First-principles data

When NbRhSi (Pnma) is measured, the volume is 14.48 Å³/atom (diffraction).
Task: estimate the r2SCAN result for NbRhSi (No. 62).
Answer: average volume per atom 15 Å3/atom

Q: What does PET-OMAD-S (machine-learned potential) give for AlAs$_4$BIn$_2$ (No. 38)?
A: The average volume per atom is 23 Å3/atom.

Task: estimate the r2SCAN+SOC result for C$_2$N$_2$Nb$_3$V (No. 123).
Answer: average volume per atom 11 Å3/atom

Experimentally, B2Ir6Sn5 (P-62m) has a volume of 16.18 Å³/atom (diffraction).
Q: What does r2SCAN give for B$_2$Ir$_6$Sn$_5$ (No. 189)?
A: The average volume per atom is 17 Å3/atom.